Simulation summary

Au2 Ba3 Zn4 (No. 12) / r²SCAN / calculated energy gap: 0.0 eV
Ca7 Ge3 H3 Li1 (No. 62), substitutional La impurity at the Ca site, Wyckoff 8d, x = 0.09, y = 0.11, z = 0.94 / r2SCAN with HSE06 band edges / N_unpaired (q = +1): 0.00 / N_unpaired (q = 0): 1
H6 Pd1 Rb2 (No. 225), under biaxial strain of -0.5% in the (001) plane / PBEsol / calculated minimum direct band gap: 3.388 eV
scandium oxide (No. 148) / r²SCAN / bulk elastic modulus: 152 GPa; vs experiment: Sc2O3 (Ia-3): bulk modulus = 189 GPa (powder, equation of state)
LaInO3 (P63cm) / r²SCAN / E_above_hull: 25 meV/atom / E_coh: 5.74 eV atom⁻¹ / mass density: 6.39 g cm⁻³
P1 S1 Sm1 (No. 62) / r²SCAN / electron effective mass along a: 0.29 mₑ / electron effective mass along b: 0.30 mₑ / c-axis electron effective mass: 0.42 mₑ
La4Y5 (I4/mmm) / r²SCAN / La 5d projected DOS at the Fermi level (states/eV per La atom): 0.97 / La 4f projected DOS at the Fermi level (states/eV per La atom): 0.093 / Y 4d projected DOS at the Fermi level (states/eV per Y atom): 0.63
Ru1 Sb2 Te1 (No. 71) / r2SCAN+rVV10 / volume per atom: 25 A^3/atom
O4 Ru1 Zn1(110) surface (No. 13), terminated by 2 O, with ZnRu beneath / r²SCAN / WF: 6.1 eV
PbGa2O4 (Ama2) / HSE06 / calculated direct band gap: 4.75 eV
As3 Ca2 Hf1 Rh4 (No. 115) / r²SCAN / formation energy per atom: -0.9 eV atom⁻¹
La1 Pt1 Sb1 (No. 156) / HSE06 (remark: without LO-TO splitting) / highest phonon wavenumber at q = 0 (without LO–TO splitting): 188 cm-1